Simulation summary

tetragonal Ti2VSb (#131) / r2SCAN / mean Bader effective charge QB of Ti: 0.72 e / mean Bader effective charge QB of V: 0.26 e / mean Bader effective charge QB of Sb: -1.70 e
monoclinic K3NaTh2O6 (#15), point defect O_i, under the most favorable growth conditions for the defect / r2SCAN with HSE06 band edges (remark: further charges may be stable) / ΔEf(q = 0) with the Fermi energy at the VBM: 1.28 eV / ΔEf(q = -1) with the Fermi energy at the VBM: 4.75 eV / ΔEf(q = -2) with the Fermi energy at the VBM: 7.49 eV
Cs8Ag2HgO (P-1) / r2SCAN / principal component of the electric field gradient at the silver site: -6.19 ×10²¹ V/m² / (Vxx − Vyy)/Vzz at the Ag site: 0.33
rhombohedral Ca3CdBr8 (#166) / r2SCAN+rVV10 / energy separation ΔE to the next valence band: 0.05 eV
a-Si42N53O5 (at.%, mass density 2.909 g cm⁻³) / r2SCAN+rVV10 (remark: a learned potential made the glass; this method failed its lab check; its conductivities tend to be low) / thermal conductivity at 100 K from Allen-Feldman theory: 0.493 W/m-K / thermal conductivity at 150 K from Allen-Feldman theory: 0.810 W/m-K / thermal conductivity at 200 K from Allen-Feldman theory: 1.06 W/m-K / thermal conductivity at 250 K from Allen-Feldman theory: 1.24 W/m-K / thermal conductivity at 400 K from Allen-Feldman theory: 1.56 W/m-K / thermal conductivity at 500 K from Allen-Feldman theory: 1.67 W/m-K
HfVSi2O7 (C2), at 3 GPa / r2SCAN / lowest optical-branch frequency at the BZ center (negative for an imaginary mode): 136.9 cm⁻¹
palladium cobalt oxide delafossite / r2SCAN / ρ (I ∥ a) at 300 K: 3.5 μΩ cm / resistivity parallel to c at 300 K: 950 μΩ cm; vs experiment: resistivity = 3.65 μΩ cm (in the basal plane, 300 K, four top contacts), resistivity = 1070 μΩ cm (single crystal, along c, 300 K)
monoclinic Sc6CO5 (#12) / r2SCAN / C44: 137 GPa / C55: 138 GPa / C66: 124 GPa / C15: -17.7 GPa / C25: 16.2 GPa / C35: 0.9 GPa
cation-ordered orthorhombic zinc titanium nitride / r2SCAN / constant-volume specific heat (Cv, 298 K): 0.517 J g⁻¹ K⁻¹
LiMgFeO3 (Imm2) / r2SCAN / cell volume per atom: 9 A^3/atom
amorphous Fe73B17Cr10 / r2SCAN (remark: a learned potential made the glass; this method failed its lab check) / phonon contribution to the thermal conductivity at 300 K: 0.94 W/m-K
orthorhombic ScInGaAl (#47) / LDA / density of states within about 0.2 eV of the Fermi energy: 0.442 states/eV per atom
tetragonal Co6Ge2C (#123) / HSE06 / calculated energy band gap: 0.0 eV
monoclinic Zn2Ga2Al3 (#12) / r2SCAN / calculated energy band gap: 0.0 eV
tetragonal Ti2WFe (#123) / r2SCAN / ρλ product along the least favorable axis: 25.1 ×10⁻¹⁶ Ω m²
Hf2ZrMn9 (R-3m) / r2SCAN / magnetic moment per atom: 0.0 μB/atom